Simulation summary

Ti4CP2N [P-3m1], (11-20) surface, 7.8 Å film / LDA / calculated band gap 0.0 eV
Na2TlUCl6 [R3] / HSE06 / calculated band gap 3.1 eV
Li2La2Rh4B [I4/mmm] / r2SCAN / calculated band gap 0.0 eV
ScHfTaO6 [P4_2nm], +4.5% uniaxial strain parallel to [100] / LDA / calculated band gap 3.2 eV
Cu2AuGaSe4 [I-42m], (100) plane strained biaxially by +2% / HSE06 / calculated band gap 0.0 eV
SiH3I [Pmn2_1], P = 1.5 GPa / HSE06+D3 / calculated band gap 4.1 eV
WFeAl [I4mm] / r2SCAN / calculated band gap 0.0 eV
SnO2 [I-42d] / PBEsol / calculated band gap 2.3 eV [experiment: SnO2 (phase not stated): band gap 3.6 eV (bulk, approximate)]
Cd2MgS2Te [P3m1] / WC (remark: doubtful: the gap is so narrow that the bands may be crossed or inverted) / calculated band gap 0.1 eV
mercury(II) telluride (HgTe) [P4_2/mnm] / WC / calculated band gap 0.0 eV [experiment: HgTe (F-43m): band gap 0 eV (a semimetal, at an unstated temperature)]
MgSbAsO6 [P-31c] / HSE06 / calculated band gap 4.7 eV
Rb2LiVO4 [Cmc2_1] / GW (G0W0@r2SCAN) / calculated band gap 7.0 eV [experiment: optical gap 3.8 eV (at an unstated temperature, by diffuse reflectance, on a polycrystalline sample)]
CsDyCdSe3 [Cmcm] / r2SCAN+rVV10 (remark: 4f levels left out) / calculated band gap 2.6 eV [experiment: band gap 2.51 eV (single crystal, (001) face)]
Cs3RbBr4 [Cmmm], uniaxial strain ∥ [001]: +3%, transverse dimensions constant / DD-RSH-CAM / calculated band gap 7.5 eV
C14H14I6Sn [Cc], P = 3 GPa / PBEsol / calculated band gap 0.2 eV
AlCu7 [P-6m2] / PBEsol / calculated band gap 0.0 eV
C9H5N [P-1] / HSE06+D3(BJ) / calculated band gap 3.8 eV
In2Al5As4Bi3 [R3m], on the lattice of In2Al5As4Sb3 / LDA / calculated band gap 0.0 eV
CuIn5Se4S4 [P-42m] / r2SCAN+rVV10 / calculated band gap 0.5 eV [experiment: CuIn5Se4S4 (phase not stated): band gap 1.3 eV (film, spray pyrolysis)]
silicon monoselenide (SiSe) [C2/m], start: HSE06 / GW (G0W0@HSE06) / calculated band gap 1.0 eV
NaLiGa2Se4 [I-4] / DD-RSH-CAM / calculated band gap 3.7 eV
CoPd5C2 [C2] / PBEsol / calculated band gap 0.0 eV
C8H12FN7O3 [P-1] / r2SCAN+rVV10 / calculated band gap 3.2 eV
BiGaO3 [Pnma] / HSE06 / calculated band gap 4.0 eV
Cu2ZrTeSe2 [C2/m] / HSE06 / calculated band gap 0.5 eV
Ba2Os2O7 [Fd-3m] / PBEsol / calculated band gap 0.0 eV
K2Ag2TiS4 [C222], C222 order with 100% unlike pairs / HSE06 / calculated band gap 2.5 eV
LuCuW2O8 [P2/c] / r2SCAN+rVV10 / calculated band gap 1.1 eV
NaBiMgBr6 [P-31c] / r2SCAN+rVV10 / calculated band gap 3.8 eV
Bi3AsTe3S3 [P1] / HSE06 (remark: without spin-orbit coupling) / calculated band gap 0.8 eV
SrZnMnSe3 [Cmcm] / HSE06 / calculated band gap 2.6 eV
LaSc3S6 [P2_1/m] / HSE06 / calculated band gap 1.4 eV